DFT results

HSE run on PbSr2BaF8 (I4/mmm) finished: calculated energy band gap = 6.78 eV
HSE run on BiDySr2O6 (R-3) (remark: 4f levels left out) finished: calculated energy band gap = 3.88 eV
rVV10 run on TiNI (titanium nitride iodide) (P4/nmm) finished: calculated energy band gap = 0.28 eV
GW (G0W0@r²SCAN) run on Ba2InTaO6 (barium indium tantalate) (Fm-3m) finished: calculated energy band gap = 6.38 eV
r²SCAN run on In9Au2La3 (Immm) finished: calculated energy band gap = 0.00 eV
r²SCAN+rVV10 run on SnAgAsTe3 (P21/m) finished: calculated energy band gap = 0.43 eV
HSE run on AcSBr (P21/c) finished: calculated energy band gap = 4.12 eV
HSE06+D3 run on double perovskite cesium sodium bismuth chloride finished: calculated energy band gap = 4.70 eV; vs lab value: optical gap 3.1 eV (powder, diffuse reflectance)